DFT results

- ScPt2Zn [I4/mmm]: r2SCAN mean Bader charge (Sc) 1.67 e, mean Bader charge (Pt) -1.03 e, mean Bader charge (Zn) 0.40 e
- Fm-3m Ir(100) on P4/nmm PrOCl(001): r2SCAN+rVV10 (remark: this method failed a lab check: work of separation) work of separation 0.78 J/m²
- Ia-3 Mg3P2(110) on R-3m TlSbTe2(10-11): r2SCAN+rVV10 work of separation 0.63 J/m², shortest distance across 2.52 Å, interface dipole -0.12 eV
- quartz-type AlAsO$_4$: r2SCAN shifted to the HSE06 gap refractive index at long wavelengths 1.59, electronic permittivity 2.53, refractive index at 589 nm 1.61, birefringence at long wavelengths 0.008, birefringence at 589 nm 0.008, Abbe number 65 [observed: refractive index = 1.596 (trigonal, at 589.6 nm)]
- melt-quenched amorphous silicon aluminum oxynitride (Si$_{0.82}$Al$_{0.18}$O$_{0.472}$N$_{0.959}$): r2SCAN+rVV10 (remark: a learned potential made the glass) density 2.96 g/cm³
- Fm-3m Au(100) on Ia-3 Ho2O3(110): r2SCAN+rVV10 shortest distance across 2.20 Å, interface dipole 1.49 eV
- CN2OS2 [P212121], at 4 GPa: r2SCAN+D3(BJ) (remark: doubtful) lattice constant a 3.736 Å
- Mo8TcBi [Cmcm], no spin: r2SCAN+rVV10 density 10.54 g/cm³, cohesive energy 5.69 eV/atom, states at Fermi level 0.459 per eV per atom
- orthorhombic PtPd$_3$Ba$_4$ [Pmm2]: r2SCAN absorption of a small sphere in water (400 to 700 nm) 17 μm²/μm³, absorption of a small sphere in water (700 to 1350 nm) 6.7 μm²/μm³
- rhombohedral Pt$_2$PaLi$_2$ [R-3m]: r2SCAN unscreened plasma energy of free electrons 4.09 eV, least unscreened plasma energy over polarisations 3.71 eV, lowest plasmon 10.98 eV, sunlight absorbed by an opaque piece 44 %, daylight through a 10 nm film 21 %, width of hyperbolic range 0.00 eV
- scheelite-type CaSeO$_4$, Ca self-interstitial (Ca$_\text{i}$), in equilibrium with the phases into which the crystal would decompose: r2SCAN with HSE06 band edges (remark: further charges may be stable) formation energy with Fermi level at valence band top (charge +1) 2.43 eV, formation energy with Fermi level at valence band top (charge 0) 5.71 eV
- monoclinic Zr$_2$CN [C2/c]: r2SCAN unscreened plasma energy of free electrons 5.93 eV, least unscreened plasma energy over polarisations 5.35 eV, lowest plasmon 16.09 eV, plasmonic quality −ε1/ε2 at 633 nm 0.44, sunlight absorbed by an opaque piece 42 %, daylight through a 10 nm film 69 %
- SrMgCuSi2 [I-4m2]: r2SCAN plasma frequency 4.30 eV, rms Fermi velocity 7.86 ×10⁵ m/s, resistivity times mean free path 21.3 ×10⁻¹⁶ Ω m², lowest plasma frequency 3.96 eV, highest plasma frequency 4.46 eV, resistivity times mean free path along best axis 20.6 ×10⁻¹⁶ Ω m²
- Al2B [P-3m1]: r2SCAN theoretical band gap 0.00 eV
- orthorhombic ordered Hf$_{0.5}$Zr$_{0.5}$PtGa$_2$ [Amm2], at 12 GPa: PBEsol (remark: without LO-TO splitting) highest zone-center phonon 282 cm-1
- melt-quenched amorphous Ga$_{0.4}$In$_{0.31}$Hf$_{0.29}$O$_x$: r2SCAN+rVV10 (remark: a learned potential made the glass) harmonic heat capacity (500 K) 0.417 J/(g K), harmonic heat capacity (600 K) 0.430 J/(g K)
- CaSn2O2(PO4)2 [Fddd]: r2SCAN formation energy -2.35 eV/atom
- tetragonal CuNbGe [P4/nmm]: r2SCAN absorption of a small sphere in water (400 to 700 nm) 12 μm²/μm³, absorption of a small sphere in water (700 to 1350 nm) 4.5 μm²/μm³
- orthorhombic HgCu$_2$SiSe$_4$ [Pmn2$_1$], electrons: r2SCAN+SOC (remark: The undoped crystal's own electrons and holes change the coefficient by 10 μV/K or more up to 10¹⁸ per cm³ at 600 K and up to 10¹⁹ at 900 K, and the second set's often at heavier doping and lower temperature too. Those values hang on the gap, and on giving electrons and holes the same relaxation time. r2SCAN usually makes a gap too narrow. HSE06 gives these bands a gap of 1.01 eV) highest power factor over relaxation time (300 K) 1.0 ×10¹⁰ W/(m K² s), highest power factor over relaxation time (600 K) 3.8 ×10¹⁰ W/(m K² s), highest power factor over relaxation time (900 K) 13 ×10¹⁰ W/(m K² s)
- X1-La$_2$SiO$_5$, Dy dopant on a La site (Dy$_\text{La}$), site 4e at 0.01 0.12 0.23: r2SCAN with HSE06 band edges (remark: further charges may be stable) emission width at 300 K (electron capture at charge +1) 0.65 eV
- orthorhombic La$_2$SiO$_4$Se [Pbcm]: r2SCAN distance to the next valence band 0.00 eV
- monoclinic FeRbSe$_2$ [C2/c]: r2SCAN largest spin moment on one atom 3.252 μB [observed: ordered moment = 2.66 μB (powder, for Fe, neutron diffraction)]
- tetragonal Mo$_2$WTa [P4/mmm]: r2SCAN unscreened plasma energy of free electrons 7.41 eV, lowest plasmon 11.98 eV, plasmonic quality −ε1/ε2 at 633 nm 0.13, sunlight absorbed by an opaque piece 36 %, daylight through a 10 nm film 21 %, width of hyperbolic range 0.00 eV
- tetragonal Pd$_{12}$V$_3$Ti [P4/mmm]: r2SCAN volume 14.7 Å³/atom